Simulation summary

Ba2C6FeN6 (No. 147), compare: mixture
functional: LDA
volume in LDA: 14.03 Å³ per atom
formation energy in LDA: -0.421 eV per atom

Pb2Pt3Te2 (No. 59)
functional: r²SCAN+rVV10
magnetic moment: 0.00 μB/atom

ruthenium (Ru), 6 GPa
functional: PBEsol
volume: 13.1 Å³/atom
observed: Ru (P63/mmc) at ambient pressure: volume = 13.57 Å³/atom (diffraction)

O9Po3Te (No. 148)
functional: an optimally tuned hybrid (PBE-based)
tuned share of exact exchange at short range: 23.4 %
spread of the Wannier function that it's tuned on: 0.90 Å²